ordered Ta3Te1.5S0.5 [Amm2], at p = 4 GPa by r²SCAN+D3(BJ) → cell parameter a 4.791 Å, lattice parameter b 4.800 Å, c lattice constant 17.59 Å, volumetric mass density 12.32 g/cc, mean nearest-neighbor separation 2.731 Å, minimum first-shell distance around Ta 2.562 Å
CsCl-type VMn by r²SCAN → cell parameter a 2.856 Å, volumetric mass density 7.545 g/cc, mean nearest-neighbor separation 2.474 Å, avg. distance from Mn to its 8 NNs 2.474 Å; vs observed: a = 2.9 Å (diffraction)